DFT results

Formula & Symmetry & System & Method & Remark & Result & observed \\
\hline
zinc blende SnC & #216 & - & HSE06@PBE & - & calculated energy gap 1.53 eV & - \\
BaZnO2 & #152 & - & PBE, averaged at 300 K & - & average hole effective mass 5.46 m_e & - \\
SnSeTe & - & sheet & LDA & - & N(E) within ~0.2 eV of EF 0.420 states/eV per atom & - \\
Ni4GeP & Pmc21 & - & r²SCAN & - & average volume per atom 11.5 Å³/atom & - \\
Li2NbH7 & #38 & - & r²SCAN & - & net magnetization 0.00 Bohr magnetons per atom & - \\
In4Ga3P6As & Cm & Pb substituting for In (site 3 of 4), 25% Pb & r²SCAN & - & calculated largest energy gap near the Fermi level 0.466 eV; calculated electronic gap between occupied and empty levels 0.000 eV & - \\
Nb4B3C2 & #63 & - & r²SCAN & - & net magnetization 0.00 Bohr magnetons per atom & - \\
MoPSe2 & P-3m1 & - & HSE & - & calculated smallest direct gap 1.81 eV & - \\
RbIrF6 & R-3 & - & r²SCAN & the magnetic order is undecided & largest atom-resolved magnetic moment 0.91 μ_B; magnetization 0.00 T; energy of the lowest non-ferromagnetic order relative to the ferromagnetic state 0.0 meV per magnetic atom & - \\
TiNiGe & #216 & keeping the TiNiSb lattice & LDA & - & net magnetization 0.00 Bohr magnetons per atom & - \\
V8Pt & I4/mmm & - & GGA-PBE & - & average volume per atom 13.6 Å³/atom & - \\
EuCuZnP2 & #156 & - & r²SCAN & - & E_form -0.77 eV atom⁻¹ & - \\
inverse perovskite Ba3PbO & #221 & - & GGA-PBEsol & - & aggregate compressional wave velocity VP 3.363 km s⁻¹; vt (polycrystal) 2.001 km s⁻¹; Debye temperature ΘD from the average sound velocity 208.4 K & - \\
rock salt LiI & - & - & GGA-PBEsol & - & arithmetic mean of the Voigt and Reuss shear moduli 15.07 GPa; Hill Young's modulus EH 37.03 GPa; C11 42.76 GPa; C12 12.70 GPa; C44 15.10 GPa; largest normal-mode wavenumber at the simulation cell's Brillouin-zone center 173.1 1/cm & shear modulus = 10.89 GPa (NaCl structure, polycrystal, 298 K, Voigt-Reuss-Hill average of single-crystal constants, from single-crystal elastic constants), Young's modulus = 27.45 GPa (NaCl structure, polycrystal, 298 K, Voigt-Reuss-Hill average of single-crystal constants, from single-crystal elastic constants), C11 = 28.5 GPa (300 K), C12 = 14 GPa (single crystal, 298 K), C44 = 13.5 GPa (single crystal, 298 K) \\
Bi3TeI & #160 & - & rev-vdW-DF2 & - & calculated density 7.78 g/cm³; N(EF) 0.02 per eV per atom & - \\
Cu2FeSiS4 & #115 & - & r²SCAN & - & largest atom-resolved magnetic moment 3.36 μ_B; magnetization 0.00 T; abs((N_↑ − N_↓)/(N_↑ + N_↓)) at EF 0.0 %; energy of the lowest non-ferromagnetic order relative to the ferromagnetic state -252 meV per magnetic atom & Cu2FeSiS4 (Pmn21): ordered moment = 2.9 μB (for Fe, 2 K, neutron powder diffraction) \\
hexagonal beta-CuSCN & - & - & r²SCAN & - & calculated density 2.98 g/cm³; formation energy ΔEcp relative to the most competing phases 286 meV/atom; crystal binding energy relative to isolated atoms 4.68 eV atom⁻¹ & CuSCN (phase not stated): density = 2.84 g/cm³ \\
CaCo2P2 & #139 & ISPIN = 1 & GGA-PBE & - & calculated density 4.85 g/cm³; crystal binding energy relative to isolated atoms 4.63 eV atom⁻¹; N(EF) 1.03 per eV per atom & - \\
A-La2O3 & - & - & BEEF-vdW & - & calculated density 6.42 g/cm³ & density = 6.51 g/cm³ (approximate) \\
BaTaVO6 & #7 & - & r²SCAN & - & E_form -3.03 eV atom⁻¹ & - \\
Co2PF & #166 & under 4 GPa & GGA-PBE & - & calculated energy gap 0.00 eV & - \\
Ra2MoO5 & Pna21 & temperature: 300 & Boltzmann equation in r2SCAN & - & mean phonon thermal conductivity at 300 K calculated with the r2SCAN functional 1.15 W/m·K; smallest eigenvalue of the κL tensor at 300 K (r2SCAN-BTE) 0.97 W/m·K; κph anisotropy ratio (max/min, 300 K, r2SCAN-BTE) 1.47; average frequency-normalised phonon linewidth at 300 K (Boltzmann transport, r2SCAN) 3.5 %; fraction of the phonon thermal conductivity carried by interband tunneling at 300 K (r2SCAN BTE) 24 % & - \\
Ba2MgSb2 & #72 & - & r2SCAN+rVV10 & - & net magnetization 0.00 Bohr magnetons per atom & - \\
TmAl3(BO3)4 & #155 & - & r²SCAN & - & average volume per atom 8.9 Å³/atom & volume = 8.96 Å³/atom (293 K, diffraction) \\